First-principles data

We ran r2SCAN meta-GGA on Ir3U in #221 and found that its G is 134 GPa, its Young's modulus is 347 GPa, its Poisson coefficient is 0.29, its density is 20.7 g/cc, its bulk modulus is 274 GPa and its universal anisotropy index A^U is 0.02.

We ran r2SCAN meta-GGA on HfNb2P in Cmcm and found that its average volume per atom is 17.4 Å³/atom.

When Y2MgO4 in #63 is calculated with r2SCAN+D3(BJ), the average high-frequency dielectric constant is 3.849 and the n_∞ (orientational average) is 1.962.

We ran r2SCAN meta-GGA on the InAuZr(11-20) surface in #186 (4.6 Å thick film) and found that its work function Φ is 4.39 eV.

When beryllium telluride (110) (F-43m)/silver indium oxide (01-12) (R-3m) is calculated with r2SCAN+rVV10 with HSE06 band edges, the E_v(BeTe) - E_v(AgInO2) is 1.55 eV and the E_c(BeTe) - E_c(AgInO2) is 2.31 eV.

Experiment gives SnBa2S4 (Pna21) a volume of 29.54 Å³/atom (diffraction). We ran r2SCAN meta-GGA on SnBa2S4 in #62 and found that its average volume per atom is 29.9 Å³/atom.

When Sn8PdLa4 in #25 is calculated with r2SCAN meta-GGA, the electronic DOS at the Fermi energy is 0.37 per eV per atom.

When In2Li2SrP2 in R-3m (on the lattice of Na2Li2SrP2) is calculated with r2SCAN meta-GGA, the N(E) within ~0.2 eV of E_F is 0.338 states/eV per atom.

We ran r2SCAN+rVV10 on C4H2CdN2O2 in #15 and found that its electron mass 6° off the [101] direction is 5.2 m0, its effective mass of electrons along the crystallographic b axis is 16 m0 and its electron mass 21° off the [10−1] direction is 26 m0.

We ran r2SCAN meta-GGA on InZnAuY in #216 and found that its free-carrier plasma frequency is 6.26 eV, its Fermi-surface rms average of v_F is 10.6 ×10⁵ m/s and its bulk resistivity × electron mean free path is 13.3 ×10⁻¹⁶ Ω m².

We ran r2SCAN meta-GGA on Zn2Pt5Ba5 in #12 and found that its N(E_F) with SOC is 0.26 per eV per atom.

We ran r2SCAN meta-GGA on Mg2HF3 in Amm2 and found that its mean Bader atomic volume of magnesium is 4.8 Å3, its mean Bader atomic volume of hydrogen is 11.9 Å3 and its mean Bader atomic volume of fluorine is 14.2 Å3.